compound & symmetry & case & method & result & measured \\
\hline
CuInMo$_{2}$O$_{8}$ & No. 15 & - & r²SCAN & vibrational entropy (50 K) 16 J/(mol K); vibrational entropy (100 K) 60 J/(mol K); vibrational entropy (200 K) 155 J/(mol K); vibrational entropy (298 K) 236 J/(mol K); vibrational entropy (600 K) 415 J/(mol K); vibrational entropy (1000 K) 559 J/(mol K) & - \\
MnFe$_{2}$Rh$_{9}$ & No. 123 & - & r²SCAN & energy above hull 18 meV/atom; cohesive energy 5.28 eV/atom; states at Fermi level 0.91 per eV per atom; unenhanced Sommerfeld coefficient 25.8 mJ/(mol K²); density 11.16 g/cm³ & - \\
fcc Pt & - & - & PBEsol & mean linear thermal expansion coefficient at 300 K 8.251 10⁻⁶/K; mean Grüneisen parameter at 300 K 2.570; heat capacity at constant pressure at 300 K 25.78 J/(mol K); entropy at 298.15 K 40.70 J/(mol K) & linear thermal expansion coefficient 9 10⁻⁶/K (face-centered cubic), Grüneisen parameter 2.54 (derived from expansion, compressibility and heat capacity), heat capacity 26.1 J/(mol K) (at STP), standard entropy 41.6 J/(mol K) (298.15 K, evaluated compilation) \\
LaAgSi$_{2}$ & No. 63 & - & r²SCAN & energy above hull 0.0 meV/atom; cohesive energy 4.62 eV/atom; states at Fermi level 0.26 per eV per atom; unenhanced Sommerfeld coefficient 2.48 mJ/(mol K²); density 6.14 g/cm³ & - \\
SrIrZnSn$_{2}$ & No. 129 & - & r²SCAN & energy above hull 33 meV/atom; cohesive energy 3.88 eV/atom; states at Fermi level 0.42 per eV per atom; unenhanced Sommerfeld coefficient 4.90 mJ/(mol K²); density 8.28 g/cm³; formation energy with spin-orbit coupling -0.485 eV/atom & - \\
TiTa3V2N6 & R32 & on the lattice of TiTa3Nb2N6 & PBEsol+DMFT & electronic heat capacity coefficient γ 16.00 mJ/(mol K²) & - \\
Sc$_{2}$AsO$_{2}$ & No. 139 & - & r²SCAN & energy above hull 193 meV/atom; cohesive energy 6.12 eV/atom; states at Fermi level 0.13 per eV per atom; unenhanced Sommerfeld coefficient 1.50 mJ/(mol K²); density 4.31 g/cm³ & - \\
CaCe2RhPt2Pb3 & Amm2 & - & r²SCAN & energy above hull 0.0 meV/atom; cohesive energy 4.79 eV/atom; states at Fermi level 0.83 per eV per atom; unenhanced Sommerfeld coefficient 17.55 mJ/(mol K²); density 11.25 g/cm³; formation energy with spin-orbit coupling -0.849 eV/atom & - \\